Computed values

compound & symmetry & system & theory & result & experiment \\
\hline
Ca$_3$Ga$_2$N$_4$ & C2/c & Ga$_{i}$, under the most favorable growth conditions for the defect & r2SCAN with HSE06 band edges & formation energy with Fermi level at valence band top (charge +2) 1.80 eV; formation energy with Fermi level at valence band top (charge +1) 3.34 eV; formation energy with Fermi level at valence band top (charge 0) 5.84 eV; formation energy with Fermi level at valence band top (charge -1) 7.97 eV; formation energy with Fermi level at valence band top (charge -2) 10.39 eV & - \\
VMoO$_5$ & P1 & - & hybrid DFT (HSE06) & sizes of the largest moments within atomic spheres (V) 0.68 μB; sizes of the largest moments within atomic spheres (Mo) 0.35 μB; sizes of the largest moments within atomic spheres (O) 0.10 μB & VMoO5 (P4/n): ordered moment = 0.41 μB (for V, 2 K, neutron powder diffraction) \\
Ta$_2$NbC$_3$ & Immm & - & DFT (r2SCAN) & shear modulus 227 GPa; Young's modulus 555 GPa & - \\
Li3AuSe2 & Ibam & - & DFT (r2SCAN) & energy above hull 2 meV/atom; cohesive energy 3.29 eV/atom; density 5.32 g/cm³; formation energy with spin-orbit coupling -1.084 eV/atom & - \\
Cs2ThBr5I & I4mm & -1.6% uniaxial strain along [100] & DFT (r2SCAN) & calculated band gap 4.04 eV & - \\
Ca$_2$Ag$_2$Ga & C2/m & - & DFT (r2SCAN) & absorption of a small sphere in water (400 to 700 nm) 30 μm²/μm³; absorption of a small sphere in water (700 to 1350 nm) 5.2 μm²/μm³ & - \\
KNaCdO$_2$ & C2/m & - & DFT (r2SCAN) & r2SCAN gap without the coupling 1.21 eV & - \\
Ge(SO$_4$)$_2$ & R3 & - & hybrid DFT (HSE06) & calculated least direct gap 5.02 eV; calculated band gap with spin-orbit coupling 5.01 eV & - \\
PdGa$_2$O$_3$ & P3 & - & DFT (r2SCAN) & formation energy -1.66 eV per atom & - \\
La$_3$Au$_2$As$_4$ & C2/m & - & DFT (r2SCAN) & volume 25.1 Å³ per atom & - \\
CaMgZnAl & F-43m & 3 GPa & LAK & density of states within about 0.2 eV of the Fermi level 0.260 states/eV per atom; mean Fermi velocity 10.39 10⁵ m/s & - \\
CsTlSnCl$_4$ & I4mm & - & r2SCAN+rVV10 & field gradient Vzz (Sn) -3.91 ×10²¹ V/m²; field gradient's asymmetry (Sn) 0.00 & - \\